1. GdDySe₂I₂ in Pmm2, no. 25: HSE06 hybrid DFT (remark: 4f levels left out) calculated band gap Eg 3.05 eV
2. CsSnI3 in P4/mbm: HSE06 hybrid DFT calculated band gap Eg 0.71 eV
3. ScNaSSe in R3m: r2SCANh calculated band gap Eg 2.61 eV
4. Ga₂AlN₃ in Cmc2₁, no. 36: DD-r2SCANH with spin-orbit coupling calculated band gap Eg 4.69 eV [experiment: Ga2AlN3 (alloy, P63mc): band gap 4.09 eV (film, photoluminescence peak)]